Compound & Symmetry & experiment & Method & Result \\
\hline
Bi1 Cu2 La1 O2 S2 & No. 99 & - & DFT (r2SCAN) & electron effective mass for density of states calculations 0.36 m_e; effective density of states at the conduction band edge at 300 K 5.5e+18 cm⁻³; energy separation between the two lowest conduction bands 0.95 eV; hole mass 2.2 m_e; hole density-of-states effective mass 5.4 m_e; 300 K effective density of valence-band states NV 3.1e+20 cm⁻³ \\
monoclinic trinickel tetraselenide & - & volume = 16.79 Å³/atom (diffraction) & DFT (r2SCAN) & volume per atom 17.0 Å3/atom \\
Sr2MnSbSe5 & Cmc21 & - & r²SCAN+rVV10 & site-projected magnetic moment of Mn 3.88 μ_B \\
Sn4O5 & C2/m & - & DFT-PBEsol & N(E) within ~0.2 eV of EF 0.152 states/eV per atom \\